* CaCu5-type LaNi5 (space group P6/mmm): r2SCAN, at 300 K with vibrations vibrationally corrected r²SCAN volume at 300 K 14.14 Å³ per atom; vs expt.: volume 14.46 Å³/atom (diffraction)